DFT results

* Sn<sub>2</sub>Ti<sub>6</sub>C (P-3m1): DFT-r2SCAN resistivity times mean free path along worst axis 79.4 ×10⁻¹⁶ Ω m²
* KLiN2H4S2O6 (P21): DFT-r2SCAN mean on site force constant (K) 38 N/m, mean on site force constant (Li) 75 N/m, mean on site force constant (N) 707 N/m, mean on site force constant (H) 259 N/m, mean on site force constant (S) 1249 N/m, mean on site force constant (O) 381 N/m
* NiPb<sub>2</sub>Cl<sub>6</sub> (P2<sub>1</sub>/c): r2SCAN+U+rVV10 nearest neighbours (Ni–Cl) 2.39 Å, nearest neighbours (Pb–Cl) 2.87 Å
* KCuMoCl6 (C2/c): DFT-HSE06 sizes of the largest moments within atomic spheres (Mo) 2.05 μB, sizes of the largest moments within atomic spheres (Cu) 0.67 μB
* KCrUO<sub>9</sub>N (P2<sub>1</sub>/c): DFT-r2SCAN electrons per atom (filled shells, U 5f) 2.6, band centre from the valence band top (filled shells, U 5f) -1.53 eV, electrons per atom (filled shells, N 2p) 1.8, band centre from the valence band top (filled shells, N 2p) -7.44 eV, electrons per atom (filled shells, O 2p) 4.5, band centre from the valence band top (filled shells, O 2p) -2.18 eV
* Zn<sub>3</sub>AuLa (I4mm): DFT-r2SCAN mean Bader charge (La) 1.62 e, mean Bader charge (Au) -1.24 e, mean Bader charge (Zn) -0.13 e
* NiNb<sub>2</sub>S<sub>5</sub> (C2/m): DFT-r2SCAN states at the Fermi level 0.36 per eV per atom
* MgPdAg (P63/mmc): DFT-r2SCAN states at the Fermi level per eV per atom of its element (Pd 4d) 0.15, states at the Fermi level per eV per atom of its element (Ag 4d) 0.044
* Sn<sub>6</sub>Mg<sub>5</sub> (Immm): DFT-r2SCAN width of hyperbolic range 0.00 eV, mean interband ε2 from 800 to 2500 nm 42
* Zn<sub>2</sub>TeSe (R3m): r2SCAN with spin–orbit coupling (remark: The undoped crystal's own electrons and holes change the coefficient by 10 μV/K or more up to 10¹⁸ per cm³ at 900 K, and the second set's often at heavier doping and lower temperature too. Those values hang on the gap, and on giving electrons and holes the same relaxation time. r2SCAN usually makes a gap too narrow. HSE06 gives these bands a gap of 1.26 eV) undoped Seebeck coefficient (600 K) -311 μV/K, undoped Seebeck coefficient (900 K) -235 μV/K
* Y3AuAl3Ge2 (P-62m): DFT-r2SCAN reflectance (450 nm) 55 %, reflectance (550 nm) 51 %, reflectance (633 nm) 50 %, reflectance (650 nm) 51 %
* V<sub>3</sub>B<sub>4</sub>(001) (Immm)/silver aluminum telluride (110) (I-42d) stack: r2SCAN+rVV10 with HSE06 band edges (remark: this method failed a lab check: a barrier's change between two metals on one substrate) electron barrier 0.99 eV, hole barrier 0.97 eV
* Co<sub>2</sub>MnGe(100) (Fm-3m) on lanthanum fluorosulfide (001) (P4/nmm): r2SCAN+rVV10 (remark: this method failed a lab check: work of separation) work of separation 2.51 J/m²
* Mo<sub>2</sub>Ta<sub>4</sub>C<sub>5</sub> (C2): DFT-HSE06 (remark: doubtful: it includes the strain energy of another functional's geometry) energy of mixing from Mo6C5 and Ta6C5 in the C2/m structure -16.68 meV/atom
* C<sub>2</sub>H<sub>3</sub>CuN<sub>4</sub> (P2<sub>1</sub>/c): r2SCAN+rVV10 electron mass within layers 2.3 m_e, electron density of states mass 2.7 m_e, effective density of conduction states at 300 K 1.1e+20 per cm³, distance to the next conduction band 0.00 eV, hole mass 3.1 m_e, hole mass within layers 2.1 m_e
* RuFeHfGe (F-43m): DFT-r2SCAN nearest neighbours (Fe–Ge) 2.64 Å, nearest neighbours (Hf–Fe) 2.64 Å, nearest neighbours (Hf–Ru) 2.64 Å
* YCr2Si2 (I4/mmm), (101) surface, ending in half a plane of Y over Cr: DFT-r2SCAN work function 3.17 eV
* hafnium silicon selenide (P4/nmm): DFT-r2SCAN (remark: metallic, and in good metals electrons carry most of the heat) electronic thermal conductivity by Wiedemann Franz at 300 K 50 W/(m K), bulk over shear modulus 1.13, longitudinal sound speed 3.65 km/s, transverse sound speed 2.33 km/s, mean sound speed 2.56 km/s, Debye temperature 284 K, minimum lattice thermal conductivity 0.64 W/(m K)
* Ca2Pt4GaSi3 (C222), Al substituting for Si (5-fold site), 1 in 9: rev-vdW-DF2 (remark: doubtful: it includes the strain energy of another functional's geometry) substitution energy -0.22 eV
* Bi<sub>3</sub>Ti<sub>3</sub>Hf (R-3): DFT-r2SCAN mean Bader basin volume (Hf) 17.4 Å³, mean Bader basin volume (Ti) 15.5 Å³, mean Bader basin volume (Bi) 35.1 Å³
* Ga<sub>2</sub>Ag<sub>4</sub>Y<sub>3</sub> (C2/m): DFT-r2SCAN unscreened plasma energy of free electrons 3.95 eV, least unscreened plasma energy over polarisations 3.57 eV, lowest plasmon 12.21 eV, plasmonic quality −ε1/ε2 at 633 nm 0.68, sunlight absorbed by an opaque piece 38 %, daylight through a 10 nm film 43 %
* ruthenia (P2<sub>1</sub>/c): DFT-r2SCAN bulk modulus 255 GPa; vs lab value: RuO2 (P42/mnm): bulk modulus 270 GPa
* SrN<sub>6</sub>(001) (Fddd)/barium indate (100) (Ima2) junction: r2SCAN+rVV10 with HSE06 band edges valence offset (film less substrate) -1.20 eV, conduction offset (film less substrate) 1.54 eV
* WMoS4 (Pm): HSE06+D3 theoretical band gap 1.27 eV; vs lab value: WMoS4 (alloy, P63/mmc): band gap 1.4 eV (photoluminescence at ambient conditions)
* silver sesquioxide (Fdd2), interstitial Ag, in equilibrium with the phases into which the crystal would decompose: r2SCAN with HSE06 band edges formation energy with Fermi level at valence band top (charge +2) -1.35 eV
* CrMoW (P3m1): DFT-HSE06 density of states within about 0.4 eV of the Fermi level 0.336 states/eV per atom
* MnHgTe2 (R-3m), spins tetrahedral: DFT-HSE06 theoretical band gap 0.00 eV
* InPt<sub>5</sub>Mn<sub>2</sub> (Pbam): DFT-r2SCAN plasma frequency 3.97 eV, rms Fermi velocity 5.93 ×10⁵ m/s, resistivity times mean free path 20.4 ×10⁻¹⁶ Ω m², lowest plasma frequency 3.88 eV, highest plasma frequency 4.04 eV, resistivity times mean free path along best axis 18.4 ×10⁻¹⁶ Ω m²
* BeO (P42/mnm), at 300 K: DFT-r2SCAN lattice thermal conductivity 210 W/(m K), isotopically pure lattice thermal conductivity 210 W/(m K), lattice thermal conductivity in 100 nm grains 90 W/(m K), lattice thermal diffusivity 69 mm²/s, isochoric heat capacity 3.00 MJ/(m³ K), heat capacity weighted anharmonic linewidth percent of frequency 0.28; vs lab value: BeO (P63mc): thermal conductivity 250 W/(m K) (approximate)
* palladous sulfate (C2/c), Cu in an interstitial position, in the growth that favours it most: r2SCAN with HSE06 band edges (remark: further charges may be stable) formation energy with Fermi level at valence band top (charge +1) 0.22 eV, formation energy with Fermi level at valence band top (charge 0) 2.10 eV
* CoTaTi<sub>4</sub> (Cmmm): DFT-r2SCAN resistivity times mean free path along worst axis 16.0 ×10⁻¹⁶ Ω m², spin polarisation of current -12 %
* ErMn2Si2 (I4/mmm): DFT-r2SCAN volume 15.7 Å³ per atom